Measured properties

## YbAl3B4O12 (R32, hexagonal axes, Z = 3, diffraction)
Lab-measured results
cell volume V: 532.8 Å³